At the r2SCAN+rVV10 level, F4Sn (I4/mmm, tetragonal) (T = 600 K) shows a κ_ph of 2.9 W m-1 K-1, a κ_L (isotopically pure) of 2.9 W m-1 K-1, a lattice thermal conductivity at a crystallite size of 100 nm of 2.7 W m-1 K-1, a lattice thermal diffusivity of 0.95 mm²/s, a C_V/V of 3.09 MJ/(m³ K) and an anharmonic phonon linewidth as a percentage of phonon frequency (weighted by heat capacity) of 7.5.
At the r2SCAN with HSE06 band edges level, a P antisite on the Zn site (P_Zn) in Mg2P2Zn (P3m1, trigonal) shows a (2-/3-) triple acceptor level above the valence band of 0.89 eV and a (2-/3-) triple acceptor level below the conduction band of 0.76 eV.
At the r2SCAN+rVV10 level, Re(0001)/rhombohedral Al2O3(0001) shows a shortest interatomic distance across the interface of 2.47 Å and an interface dipole of 1.94 eV.
At the r²SCAN level, BiMg4Sn3Sr2 (P-4m2, tetragonal) shows an EFG tensor eigenvalue V_zz for Sr of 2.22 ×10²¹ V/m², a η_Q(Sr) of 0.40, a Sr quadrupolar coupling constant C_Q (absolute value) of 16.4 MHz, a highest pure quadrupole resonance frequency of strontium of 2.70 MHz, an EFG tensor eigenvalue V_zz for Bi of -47.7 ×10²¹ V/m² and a η_Q(Bi) of 0.00.
At the r2SCAN+U level, alpha-Sr2VO4 (I4/mmm) (remark: without LO-TO splitting) shows a highest optical phonon frequency at Γ of 594 cm-1. As measured, it has a highest zone-centre phonon of 605 cm⁻¹ (polycrystal, 280 K, Lorentz fit to infrared reflectivity).
At the r2SCAN+rVV10 level, Pd(110)/trigonal La2O3(01-11) shows a shortest interatomic distance across the interface of 2.04 Å and an interface dipole of 1.34 eV.
According to r²SCAN, Fe2IrNi5 (Pbam, orthorhombic) has a ΔH_f of -0.1 eV/atom.
According to HSE, CrNa3O8P2 (C2/m, monoclinic) has a calculated direct band gap of 5.02 eV.
According to r²SCAN, Rh4Sb3Sr2Zn (P-4m2, tetragonal) has a ΔH_f of -0.7 eV/atom.
At the r2SCAN+rVV10 level, S4Sc2Sn (C2/m, monoclinic) shows a theoretical density of 3.48 g/cm^3 and a cohesive energy of 5.15 eV/atom.
At the r²SCAN level, AsZr2 (I4/mmm, tetragonal) (under 4 GPa) shows a lowest zone-center optical phonon frequency (negative if imaginary) of 97.80 cm-1.
According to r²SCAN, CrNb2Te4 (C2/m, monoclinic) has an ω_p of 1.18 eV, a √⟨v_F²⟩ of 2.13 ×10⁵ m/s, a ρ_0 × λ of 82.0 ×10⁻¹⁶ Ω m², a min. plasma freq. of 0.86 eV, a maximum plasma frequency of 1.40 eV and a ρλ product along the best axis of 59.4 ×10⁻¹⁶ Ω m².
According to LDA, Nb2S (P4/nmm) (+3% uniaxial strain along [110]) has a mean density of states in a window of roughly ±0.2 eV centred on E_F of 0.661 states/eV per atom, a strain energy per atom of 11.23 meV per atom and a stress along the uniaxial loading direction (positive for tension) of 7.300 GPa.
According to HSE, AlAuTe2 (I-42d, tetragonal) has a calculated VBM–CBM gap of 1.1 eV.
According to r²SCAN, TiVSi2C4 (Pm) has a cell volume per atom of 11 Å3/atom.
At the r2SCAN+rVV10 level, C4H16As2N2O8 (P21/c, monoclinic) shows an energy offset between the first and second valence bands of 0.00 eV.
According to HSE, K3Sc3NpS8 (R-3m) has a calculated VBM–CBM gap of 2.8 eV.
At the r2SCAN shifted to the HSE06 gap level, AgCuLi2S2 (Ibam, orthorhombic) shows a direct absorption edge (α = 1 μm⁻¹) of 3.70 eV, a calculated absorption onset relative to the band gap of 0.77 eV, a direct absorption edge (α = 10 μm⁻¹) of 4.13 eV, a direct contribution to the absorption coefficient at 589 nm of 0.00 per μm and a theoretical maximum power conversion efficiency of a 0.5 μm thick solar cell from direct absorption of 0.5 %.
At the r2SCAN with HSE06 band edges level, a Si substitutional on Al (Si_Al) in Al4C2SSe (I-4, tetragonal) (under the most favorable growth conditions for the defect) shows a defect formation energy at the valence band maximum (q = +1) of -0.65 eV and a defect formation energy at the valence band maximum (q = 0) of 1.59 eV.
According to r2SCAN+rVV10, melt-quenched amorphous Sn–Ge–S (12 at.% Sn, 35 at.% Ge and 53 at.% S) (remark: a learned potential made the glass) has a mass per unit volume of 3.81 g/cm^3.
At the r2SCAN+U level, Ca2ZrMoO6 (P-1) (remark: has imaginary modes) shows a largest imaginary phonon frequency of -116 cm-1 and a largest phonon frequency in the Brillouin zone of 801 cm-1.
At the HSE level, the Mg-N pair (Mg_Zn–N_O) in GaInO4Zn (P2/m, monoclinic) (modeled as an ordered alloy) (remark: Mg_Zn–N_O(+5) has rearranged away from the named sites; Mg_Zn–N_O(+5) may not be converged; N_O(+5) may not be converged) shows a binding energy of the complex (p-type limit, E_F = E_v, energy cost of separating the pair) of -0.55 eV.
According to r2SCAN+rVV10, Ac2Ge2Te (Cmmm, orthorhombic) has a cell volume per atom of 30 Å3/atom.
According to r2SCAN+rVV10 with HSE06 band edges, tetragonal YSi2(001) on top of MoSe2(0001) (remark: this method failed a lab check: a barrier's change between two metals on one substrate) has an n-SBH of 0.49 eV and a p-SBH of 0.91 eV.